crystal & symmetry & case & theory & bulk elastic modulus [GPa] & lab value \\
\hline
CoRh & P$\bar{6}$m2 & - & r2SCAN & 243 & - \\
Lu$_{6}$P$_{3}$As$_{2}$Bi & C2/m & - & PET-OMat-S (machine-learned potential) & 80 & - \\
CaNi$_{2}$P$_{2}$ & I4/mmm & - & r2SCAN & 125 & - \\
ErZn$_{3}$ & Pnma & - & r2SCAN & 85 & - \\
MnCoIrSn & F$\bar{4}$3m & - & r2SCAN & 184 & - \\
yttrium hypocarbide electride & - & - & r2SCAN+rVV10 & 67 & - \\
NaLa$_{2}$RuO$_{6}$ & P2$_{1}$/c & - & r2SCAN & 115 & - \\
LaYPd2As2 & P-3m1 & - & r2SCAN & 105 & - \\
zinc hexafluorostannate & R$\bar{3}$ & - & r2SCAN & 26 & - \\
LaMn$_{2}$PN & Cmcm & - & r2SCAN & 108 & - \\
GeSeS & P2$_{1}$/c & - & r2SCAN+rVV10 & 18 & - \\
InTlBr$_{6}$ & R$\bar{3}$ & - & PBEsol & 22 & - \\
BaSrLa$_{8}$Si$_{6}$O$_{26}$ & P3 & - & r2SCAN & 122 & - \\
ScTiCu$_{4}$ZnAl & P4/mmm & - & PBEsol & 130 & - \\
Mn$_{2}$Ge & P$\bar{6}$2m & - & r2SCAN & 123 & - \\
ZrZnCu$_{4}$ & F$\bar{4}$3m & - & HSE06 & 129 & - \\
zinc hexathiohypodiphosphate & P$\bar{1}$ & - & r2SCAN+rVV10 & 27 & - \\
Al$_{3}$AsSe$_{2}$S & Cm & - & r2SCAN+rVV10 & 45 & - \\
Y$_{2}$Zn$_{6}$Ge$_{3}$ & P$\bar{6}$2m & - & r2SCAN & 89 & - \\
CaMn2Al10 & Cmcm & - & r2SCAN & 82 & - \\
MnRu$_{2}$PtNi$_{4}$ & P4/mmm & constrained to the MnCo$_{2}$PtNi$_{4}$ lattice & PBEsol & 331 & - \\
LaNi$_{4}$P$_{3}$ & P4/mmm & - & r2SCAN & 134 & - \\
In$_{4}$GeS$_{3}$ & I4/mmm & - & r2SCAN & 67 & - \\
Zn$_{2}$HfGeO$_{6}$ & R3 & - & SevenNet-0 (machine-learned potential) & 180 & - \\
α-BiBO & - & - & HSE06+D3, Reuss's bound, as under hydrostatic pressure & 29 & bulk modulus 38 GPa (high-pressure powder XRD) \\
YPdZnSi$_{2}$ & I$\bar{4}$m2 & - & r2SCAN & 123 & - \\
BaNb$_{2}$N$_{4}$ & Cc & - & r2SCAN & 36 & - \\
BaRh2Al5 & Immm & - & r2SCAN & 45 & - \\
Sr2CoGe2O7 & P-421m & - & r2SCAN+U & 85 & - \\
ScZr$_{2}$C$_{3}$ & C2/m & - & r2SCAN & 147 & - \\
Fe$_{4}$RhGa$_{2}$ & R$\bar{3}$m & - & r2SCAN & 164 & - \\
LaMgIr & Pnma & - & r2SCAN & 83 & - \\